[DFT (r2SCAN)] Ir6NiFe (P4/mmm) (remark: metallic, and in good metals electrons carry most of the heat): bulk over shear modulus = 1.91, longitudinal sound speed = 5.22 km/s, transverse sound speed = 2.90 km/s, mean sound speed = 3.23 km/s, Debye temperature = 402 K, minimum lattice thermal conductivity = 1.1 W/(m K)
[DFT (r2SCAN)] Sc3Np(BO3)4 (C2): magnetisation = 0.21 T
[r²SCAN+U] MnKFr2F6 (I4/mmm): mean electron mass = 6.70 electron masses
[r²SCAN with spin–orbit coupling] HgFr2F5 (P4/mmm): orbital moments (spins along c, Hg) = 0.224 μB, orbital moments (spins along a, Hg) = 0.069 μB
[LAK] ordered Ta1.5Nb0.5Se1.5S1.5 (Pm): density of states within about 0.4 eV of the Fermi level = 0.386 states/eV per atom
[r²SCAN shifted to the HSE06 gap with spin–orbit coupling] RbSr2NpO6 (P21/c): refractive index at long wavelengths = 1.89, electronic permittivity = 3.58, refractive index at 589 nm = 1.95, birefringence at long wavelengths = 0.036, birefringence at 589 nm = 0.038, Abbe number = 20
[DFT (PBEsol)] Ga5N2As2Sb (R3m) (remark: doubtful: differences from other cells or methods may come from unequal k-meshes, smearings or other settings): lowest optical phonon at the zone centre (negative if imaginary) = 34.08 cm⁻¹
[DFT (r2SCAN)] AuPt9Sc2 (P4/mmm): interband ε2 (0.5 eV) = 79, interband ε2 (0.75 eV) = 61, interband ε2 (1 eV) = 46, interband ε2 (1.25 eV) = 27, interband ε2 (1.5 eV) = 24, interband ε2 (2 eV) = 32
[DFT (r2SCAN)] crystalline Ru3Zr deposited on a-Al2O3, interfacial oxygen 4.5 nm⁻² (remark: a learned potential made the glass): work function of the parted electrode = 3.922 eV, unrelaxed work of separation = 2.837 J/m²
[AMSET without the carriers' screening of phonons (r²SCAN's bands fitted to HSE06's, with spin-orbit coupling)] ordered TlSe0.5S0.5 (Fmmm), temperature: 600, bands: hse06, carriers: holes, doping: 19: Seebeck coefficient with 10¹⁹ holes per cm³ at 600 K by AMSET = 306 μV/K, peak power factor with holes at 600 K by AMSET = 3.4 μW/(cm K²), peak power factor with holes at 600 K by AMSET along the best axis = 6.4 μW/(cm K²), ratio of the best axis's peak power factor with holes at 600 K by AMSET to the worst axis's at that doping = 3.7, peak figure of merit with holes at 600 K for an assumed lattice = 0.17
[DFT (r2SCAN)] hexagonal MnSb: magnetisation = 1.00 T, spin polarisation at Fermi level = 4 % [experimental value: saturation magnetisation 0.892 T (hexagonal)]
[hybrid DFT (HSE06)] ScSH (P-6m2), (11-20) facet, 3.5 Å film: surface electron affinity = 5.36 eV
[r²SCAN+SOC] tetragonal scheelite VBiO4: volume = 12.7 Å³ per atom [experimental value: VBiO4 (Pbcn): volume 13.44 Å³/atom (diffraction)]
[mBEEF] Fe2LiSi (Fm-3m): density of states within about 0.2 eV of the Fermi level = 1.181 states/eV per atom, mean Fermi velocity = 2.491 10⁵ m/s, spin polarisation near the Fermi level = -84.33 %, largest spin moment on one atom = 1.370 μB
[hybrid DFT (HSE06)] RbO3Cl (R3m), on the lattice of CsO3Cl: calculated smallest direct gap = 7.356 eV
[r²SCAN+D3(BJ)] C2Cl16Si6 (P-1) (remark: doubtful): hole mass (harmonic mean over directions) = 6.087 m_e